DFT results

[HSE06] (10-10)-oriented hexagonal La-Ir-Sn compound LaIrSn surface [P-62m], 6.4 Å slab: electronic DOS in a window of about ±0.2 eV centered on the Fermi energy = 0.491 states/eV per atom
[r²SCAN] tetragonal Ti2Pt2NiCuAl2 [P-4m2]: electronic DOS in a window of about ±0.2 eV centered on the Fermi energy = 0.599 states/eV per atom
[PBEsol+SOC] cubic Pt-Pd-Ni compound PtPdNi4 [F-43m]: electronic DOS in a window of about ±0.2 eV centered on the Fermi energy = 1.718 states/eV per atom, highest spin moment of any atom = 0.628 Bohr magnetons, highest atom-resolved orbital moment m_L in absolute value = 0.144 Bohr magnetons
[HSE06] tetragonal Rh-Tl-Al compound Rh5TlAl4 [P4/mmm]: electronic DOS in a window of about ±0.2 eV centered on the Fermi energy = 0.211 states/eV per atom
[PBEsol] (110)-oriented monoclinic Ag-Al compound Ag3Al7 surface [C2/m], 5.8 Å slab (remark: doubtful): electronic DOS in a window of about ±0.2 eV centered on the Fermi energy = 0.357 states/eV per atom
[r²SCAN] monoclinic titanium indium nitride (TiIn3N4) [Pm]: electronic DOS in a window of about ±0.2 eV centered on the Fermi energy = 0.432 states/eV per atom
[HSE06+D3(BJ)] monoclinic TiSnSSe3 [Cm]: electronic DOS in a window of about ±0.2 eV centered on the Fermi energy = 0.130 states/eV per atom
[PBEsol] orthorhombic Cd4SnSe2Te3 [Imm2]: electronic DOS in a window of about ±0.2 eV centered on the Fermi energy = 0.183 states/eV per atom
[PBEsol] tetragonal dimolybdenum nitride (Mo2N) [I41/amd]: electronic DOS in a window of about ±0.2 eV centered on the Fermi energy = 0.690 states/eV per atom
[HSEsol] (101)-oriented tetragonal Au-Al compound Au8Al surface [I4/mmm], 7.2 Å slab: electronic DOS in a window of about ±0.2 eV centered on the Fermi energy = 0.306 states/eV per atom
[r²SCAN] La2DyAg [I4/mmm]: electronic DOS in a window of about ±0.2 eV centered on the Fermi energy = 2.029 states/eV per atom, spin polarization near the Fermi level = -44.71 %, highest spin moment of any atom = 4.804 Bohr magnetons
[r2SCAN+SOC] L21 MnCu2Al: electronic DOS in a window of about ±0.2 eV centered on the Fermi energy = 0.288 states/eV per atom, highest spin moment of any atom = 3.729 Bohr magnetons, highest atom-resolved orbital moment m_L in absolute value = 0.004 Bohr magnetons; vs experiment: ordered moment = 3.7 μB (for Mn, 77 K, neutron diffraction)